First-principles data

## rhombohedral TlAl3Te5 (thallium aluminum telluride) [R3m]
HSE06 hybrid DFT results
theoretical band gap: 1.7 eV

## hexagonal NaYO2 (sodium yttrium oxide) [P63/mmc]
HSE06 hybrid DFT results
theoretical band gap: 5.5 eV

## monoclinic K3BP2 [C2/c]
DD-r2SCANH results
theoretical band gap: 3.2 eV

## orthorhombic V2O5 (vanadium oxide) [Pmmn]
GGA-PBE results
theoretical band gap: 2.1 eV
observed: band gap = 2.06 eV (powder, diffuse reflectance)

## rhombohedral GeSiC2 [R3m], under biaxial strain of +2.4% in the (0001) plane
GFN1-xTB (tight binding) results
theoretical band gap: 0.9 eV

## Sr2TeOF6 [Cc]
HSE06 hybrid DFT results
theoretical band gap: 5.8 eV

## trigonal In3P2As(11-20) [P3m1], 8.5 Å thick layer
B3LYP results
theoretical band gap: 2.1 eV

## BaZnSe2 [I-42d]
HSEsol results
theoretical band gap: 2.4 eV